Computed values

hexagonal La-Pd-In compound LaPd4In6 in P-6m2 by r2SCAN meta-GGA => spectral reflectance R(λ) at 450 nm 53 %, spectral reflectance R(λ) at 550 nm 60 %, spectral reflectance R(λ) at 633 nm 66 %, spectral reflectance R(λ) at 650 nm 67 %
orthorhombic Pd3B(001)/cubic La2Hf2O7(110) interface by r²SCAN+rVV10 (remark: this method failed a lab check: work of separation) => ideal work of separation 1.11 J m-2
tetragonal Ti-Cr-Ag compound TiCr2Ag9 in P4/mmm, in the unit cell of TiCr2Pt9 by PBEsol+DMFT => maximum long-time d-shell magnetic moment in the paramagnetic phase 4.498 μB, instantaneous d-shell moment (maximum over sites) 4.556 μB
hexagonal Hf-Al compound Hf2Al in P-62m by r2SCAN meta-GGA => lowest ω_opt(Γ) (< 0 if imaginary) 103.7 cm⁻¹
BiTe in Fm-3m by BEEF-vdW => average volume per atom 35.5 A^3/atom [experiment: volume = 33.85 Å³/atom (diffraction)]
SrCaP2 in P-62m by DD-RSH-CAM with spin-orbit coupling => calculated bandgap difference (lowest direct − fundamental, DD-RSH-CAM) 0.68 eV
CuPdF5 in Immm by r²SCAN shifted to the HSE06 gap => real part of the refractive index for E ∥ a at 589 nm 2.43, refractive index for 589 nm light polarised parallel to the b-axis 1.68, refractive index nc at 589 nm 1.43
monoclinic Bi2Ca2O2Se3 in C2/m by HSE06 + SOC => intrinsic S at 600 K 138 μV/K, intrinsic S at 900 K 140 μV/K
CaHgF5 in C2/c by r2SCAN meta-GGA => critical temperature for antiferromagnetic order 26 K, T_MFA 52 K, Weiss constant θ -24 K, bandwidth of the spin-wave dispersion 34 meV, maximum magnon velocity 21 km s⁻¹
monoclinic NS5Sc6 in C2/m by r2SCAN meta-GGA => average Bader volume per Sc atom 10.5 Å^3, average Bader volume per N atom 16.3 Å^3, average Bader volume per S atom 24.2 Å^3
monoclinic HgC4N2H4Br2 in C2/m by rVV10 => calculated largest energy gap near the Fermi level 2.051 eV, calculated E_gap (HOMO-LUMO) 2.051 eV
Cu(001) in contact with B-type pentoxide-type Ta2O5(110) by r²SCAN+rVV10 => interfacial distance 2.05 Å